DFT results

ZrAuSn₂ (P4/mmm) / r²SCAN / electrons per atom (filled shells, Zr 4d) 3.3 / band centre from the Fermi level (filled shells, Zr 4d) -2.51 eV / electrons per atom (filled shells, Au 5d) 9.6 / band centre from the Fermi level (filled shells, Au 5d) -5.05 eV / electrons per atom (filled shells, Sn 5s) 1.5 / band centre from the Fermi level (filled shells, Sn 5s) -7.72 eV
zincblende ZnSe (F4̄3m) / PET-OMat, harmonic, on a structure that the potential relaxed and DFT didn't (remark: without LO-TO splitting) / highest zone-center phonon frequency 195 cm-1; vs experimental value: highest zone-centre phonon 205 cm⁻¹ (zinc blende, powder, 300 K, Raman scattering)
Fe2Ga (P-62m) / r²SCAN / states at the Fermi level 0.34 per eV per atom
LiAg₃Ge₂O₆ (P2₁) / HSE / volume 14 Å³/atom